At the r²SCAN level, ScAsTe (Pnma, no. 62) shows a r2SCAN band gap before spin-orbit correction of 0.30 eV.
At the r²SCAN level, Na4CeO4 (C2/m, no. 12) shows a r2SCAN band gap before spin-orbit correction of 2.54 eV.
According to r²SCAN, Li2HgGa2Cl6 (P-1) has a r2SCAN band gap before spin-orbit correction of 3.41 eV.
At the r²SCAN level, Cs2TlHg2F7 (I4/mmm, no. 139) shows a r2SCAN band gap before spin-orbit correction of 2.34 eV.
According to r²SCAN, RaAg2O4 (I41/a) has a r2SCAN band gap before spin-orbit correction of 1.27 eV.
According to r²SCAN, BaCa2Sb2 (P-3m1, no. 164) has a r2SCAN band gap before spin-orbit correction of 1.51 eV.
At the r²SCAN level, Cu2ZnGeSe2S2 (Pmn2_1, no. 31) shows a r2SCAN band gap before spin-orbit correction of 0.62 eV. In the lab, Cu2ZnGeSe2S2 (alloy, I-4) shows a band gap of 1.69 eV (film, external quantum efficiency edge).
According to r²SCAN, ordered BiSeI0.5Br0.5 (P3m1, no. 156) has a r2SCAN band gap before spin-orbit correction of 1.46 eV.
According to r²SCAN, Rb2MoO3(SeO3) (Pnma, no. 62) has a r2SCAN band gap before spin-orbit correction of 3.46 eV.
According to r²SCAN, alpha-gallium oxyhydroxide (Pnma, no. 62) has a r2SCAN band gap before spin-orbit correction of 4.32 eV. In the lab, GaO(OH) (α, Pnma) shows an optical gap of 5.27 eV (direct allowed transition, sol-gel dip-coated film on quartz, UV-VIS absorption).
According to r²SCAN, NaGaS3 (P2_1, no. 4) has a r2SCAN band gap before spin-orbit correction of 2.26 eV.
According to r²SCAN, CdBeTe2 (Pna2_1, no. 33) has a r2SCAN band gap before spin-orbit correction of 2.34 eV.
According to r²SCAN, ordered Sn0.5Ge0.5S (P2_1/m, no. 11) has a r2SCAN band gap before spin-orbit correction of 0.97 eV.
At the r²SCAN level, boron nitride (BN) (P-6m2, no. 187) shows a r2SCAN band gap before spin-orbit correction of 4.90 eV. Experiment gives BN (P-6m2) an optical gap of 6.04 eV (deep-UV cryogenic micro-photoluminescence of the exciton).
At the r²SCAN level, SnCl4 (P21/c) shows a r2SCAN band gap before spin-orbit correction of 3.78 eV.
According to r²SCAN, RbLi6(BO3)2F (Pnma) has a r2SCAN band gap before spin-orbit correction of 5.12 eV.
According to r²SCAN, In2ZrI6 (R-3, no. 148) has a r2SCAN band gap before spin-orbit correction of 1.54 eV.
According to r²SCAN, Ag4MgF6 (P4/mnc, no. 128) has a r2SCAN band gap before spin-orbit correction of 1.26 eV.